Computed values

When SnGeSSe in Pmmn (at 1.5 gigapascals) is calculated with DFT-r2SCAN, the average volume per atom is 23.3 Å³/atom. We ran MS0 on Au2SrS2 in P-3m1 and found that its average volume per atom is 23.6 Å³/atom. When PbZnSe2O8 in R-3 is calculated with DFT-r2SCAN, the average volume per atom is 12.9 Å³/atom. When Ni3MoO6 in R3 is calculated with r2SCAN+U, the average volume per atom is 10.3 Å³/atom. When EuP2O4I in P4/mmm is calculated with MACE-MPA-0 (machine-learned potential), the average volume per atom is 15.5 Å³/atom. When Ir3B2 in Imma is calculated with MACE-MPA-0 (machine-learned potential), the average volume per atom is 11.8 Å³/atom. When cubic Laves phase Ir2La is calculated with PET-MAD (a learned potential that was trained on r2SCAN), at its own relaxed structure and not DFT's, the average volume per atom is 19.2 Å³/atom. Measurements on it find a volume of 18.92 Å³/atom (diffraction). We ran DFT-r2SCAN on BeGa23Nb5PO48 in P1 and found that its average volume per atom is 11.2 Å³/atom. We ran PET-OMAD-S+D3(BJ) (machine-learned potential) on As2SSe2 in R-3m and found that its average volume per atom is 20.3 Å³/atom. When Ta6Fe7 in R3m is calculated with DFT-r2SCAN, the average volume per atom is 14.4 Å³/atom. When WZr2SiGe in P2/m (periodic 4/4 multilayer) is calculated with DFT-r2SCAN, the average volume per atom is 17.4 Å³/atom. We ran r2SCAN+rVV10 on C8H11BO4 in P-1 and found that its average volume per atom is 8.6 Å³/atom. When C8H11BO4 (P-1) is measured, the volume is 9.09 Å³/atom (105 K, diffraction). When WVSe2Te2 in P3m1 is calculated with r2SCAN+rVV10, the average volume per atom is 23.1 Å³/atom. When Bi2RbNaO4 in C2 is calculated with SevenNet-0 (machine-learned potential), the average volume per atom is 22.1 Å³/atom. When Ra2Rb2SO2 in C2/m is calculated with DFT-HSE06, the average volume per atom is 32.5 Å³/atom. We ran r2SCAN+rVV10 on SnK2TeSe2 in P-1 and found that its average volume per atom is 34.4 Å³/atom.